Calculated properties

Within r2SCAN+D3(BJ), Hf5S2Se6Te2 (space group P3m1) (-1.2% biaxial strain in the (0001) plane) is found to have an atomic volume of 25 Å3/atom.

Experiment gives RbCuC2 (P4/mmm) a volume of 24.47 Å³/atom (diffraction). Within rSCAN, RbCuC2 (space group P4/mmm, tetragonal) is found to have an atomic volume of 25 Å3/atom.

In the lab, Pt3Ge2 (Pnma) shows a volume of 15.83 Å³/atom (diffraction). Pt3Ge2 (space group Pnma, orthorhombic) was studied in r2SCAN meta-GGA, where its atomic volume equals 16 Å3/atom.

Within r2SCAN meta-GGA, FeRu4Ir4 (space group I4/mmm, tetragonal) is found to have an atomic volume of 14 Å3/atom.

Within HSE06 hybrid DFT, delafossite YCuO2 (space group R-3m, rhombohedral) (+1.2% biaxial strain in the (10-10) plane) is found to have an atomic volume of 16 Å3/atom.

Within r2SCAN meta-GGA, CrRh3 (space group Pm-3m, cubic) is found to have an atomic volume of 14 Å3/atom.

Within r2SCAN+rVV10, Ta4MoOSe9 (space group R3m, rhombohedral) is found to have an atomic volume of 21 Å3/atom.

Within r2SCAN meta-GGA, TiPtCu2Zn (space group P21/m, monoclinic) is found to have an atomic volume of 14 Å3/atom.

Within r2SCAN+rVV10, SrCaAu2Bi2 (space group P-3m1, trigonal) is found to have an atomic volume of 28 Å3/atom.

Within r2SCAN meta-GGA, InGa4AsPSb3 (space group P1, triclinic) is found to have an atomic volume of 27 Å3/atom.

SnGeSe2 (space group Pm, monoclinic) was studied in r2SCAN+rVV10, where its atomic volume equals 26 Å3/atom.

Fe5Ni3 (space group Cmmm, orthorhombic) was studied in r2SCAN meta-GGA, where its atomic volume equals 11 Å3/atom.

Within PET-MAD-S 1.6 (machine-learned potential), HfSiC2 (space group Pmc21, orthorhombic) is found to have an atomic volume of 13 Å3/atom.

Experiment gives La2O2Te (I4/mmm) a volume of 22.26 Å³/atom (diffraction). La2O2Te (space group I4/mmm, tetragonal) was studied in r2SCAN meta-GGA, where its atomic volume equals 22 Å3/atom.

VGe2 (space group I4/mmm, tetragonal) was studied in DFT (PBEsol), where its atomic volume equals 14 Å3/atom.

Sc3SiS2 (space group Immm, orthorhombic) (-1% biaxial strain in the (001) plane) was studied in PET-OMat-S (machine-learned potential), where its atomic volume equals 18 Å3/atom.

Within OFR2, BaAgO2 (space group P4/mmm) is found to have an atomic volume of 16 Å3/atom.

Within r2SCAN meta-GGA, BaMgPd2 (space group Pmmn, orthorhombic) is found to have an atomic volume of 25 Å3/atom.

Within r2SCAN meta-GGA, MoRuP8 (space group P-31c, trigonal) (no spin) is found to have an atomic volume of 15 Å3/atom.

Ti3Ru2Ga (space group P4/mmm, tetragonal) was studied in MACE-MPA-0 (machine-learned potential), where its atomic volume equals 15 Å3/atom.

Within Stillinger-Weber (force field), Zn3CdHgSeTe4 (space group Pm) (+3% uniaxial strain along [010]) is found to have an atomic volume of 29 Å3/atom.

Within r2SCAN+rVV10, vacancy-ordered double perovskite (NH4)2TeBr6 is found to have an atomic volume of 18 Å3/atom.

Within r2SCAN meta-GGA, La3Cu2O4Se2 (space group I4/mmm, tetragonal) is found to have an atomic volume of 18 Å3/atom.

In the lab, Sm2InGe2 (P4/mbm) shows a volume of 23.23 Å³/atom (120 K, diffraction). Sm2InGe2 (space group P4/mbm, tetragonal) was studied in r2SCAN meta-GGA, where its atomic volume equals 24 Å3/atom.

Within DFT-LDA, Mo3Cu2Al (space group P4/mmm, tetragonal) is found to have an atomic volume of 14 Å3/atom.

In the lab, LiZnP (F-43m) shows a volume of 16.08 Å³/atom (diffraction). Within vdW-DF-cx, LiZnP (space group F-43m, cubic) is found to have an atomic volume of 15 Å3/atom.

Within r2SCAN meta-GGA, CsNaLiH3 (space group Cmcm, orthorhombic) is found to have an atomic volume of 17 Å3/atom.

Sr2Si5N8 (space group Pmn21, orthorhombic) was studied in r2SCAN meta-GGA, where its atomic volume equals 12 Å3/atom.

Within r2SCAN meta-GGA, La3Ru (space group Pnma, orthorhombic) is found to have an atomic volume of 31 Å3/atom.

Within PET-OMat-S (machine-learned potential), NiSiP2 (space group P-4m2, tetragonal) (P-4m2 order) is found to have an atomic volume of 17 Å3/atom.

Measurements on unstrained TiCo2Sn (Fm-3m) find a volume of 13.96 Å³/atom (diffraction). Heusler TiCo2Sn (space group Fm-3m, cubic) (-1.5% biaxial strain in the (110) plane) was studied in DFT (PBEsol), where its atomic volume equals 13 Å3/atom.

Within r2SCAN meta-GGA, MgCu2SiTe3S (space group Pc, monoclinic) is found to have an atomic volume of 25 Å3/atom.